Calculated properties

Formula	Space group	System	Method	Volume per atom [Å³/atom]	experiment
CCoGa₂Ta₃	Fd3̄m, No. 227	-	r2SCAN	13.6	-
Bi₆NbO₁₂	R3̄, No. 148	-	PBEsol	14.9	-
MoW3SSe7	Cm	-	r2SCAN+D3(BJ)	20.2	-
AsBiMg₂O₆	Cmcm, No. 63	-	r2SCAN	13.1	-
B₃BiCd₄O₁₀	Cm, No. 8	-	r2SCAN	12.2	volume 12.21 Å³/atom (293 K, diffraction)
IrLa₂Rh	Amm2, No. 38	-	r2SCAN	23.8	-
TlInCl2	P4mm	-	r2SCAN+rVV10	29.6	-
Zr2N	I41/amd	+1.5% biaxial strain in the (001) plane	r2SCAN	16.7	-
Sc4Co3Pd	P4/mmm	-	r2SCAN	16.2	-
BiO₉V₃	C2/m, No. 12	-	r2SCAN+rVV10	12.6	-
InB4N5	Imm2	at 4.5 GPa	PET-OMat-S (machine-learned potential)	7.3	-
AuPrSn	P6₃mc, No. 186	-	r2SCAN	25.5	-
NpRb₃Te₆Y₂	C2/m, No. 12	-	r2SCAN+rVV10	37.5	-
AlGa₂P₃	P6₃mc, No. 186	-	r2SCAN	20.4	-
MgO₂Se₂Y₂	R3̄m, No. 166	-	r2SCAN+rVV10	18.0	-
Sc4ZrS	C2/c	at 2 GPa	r2SCAN	22.5	-
La₉Sn₂Y	P4/mmm, No. 123	-	r2SCAN	33.8	-
AsCd₄P₂Rb	R3̄m, No. 166	-	r2SCAN+rVV10	25.5	-
Al₂Ga₂Mn₁₁V	R3̄m, No. 166	-	r2SCAN	14.5	-
GdGaF6	R-3	-	r2SCAN	15.2	-
Mg₅O₆Zn	P6̄m2, No. 187	at 8 GPa	LDA	10.3	-
Cl₅In₂Pr	Pnma, No. 62	-	r2SCAN+rVV10	27.7	-
Al₃Au₂Ca₂	C2/m, No. 12	-	r2SCAN	20.9	-
CrO₆PdTi	P4₂nm, No. 102	-	r2SCAN	10.2	-